MgSn(BO3)2 (R-3) | r²SCAN | V/N: 9.6 Å3/atom; vs observed: volume 9.55 Å³/atom (diffraction)
Ag3Sb (P63/mmc) | GGA-PBEsol | formation energy from the elements: 0.02 eV atom⁻¹; vs observed: Ag3Sb (phase not stated): formation enthalpy -23 kJ/mol (298 K)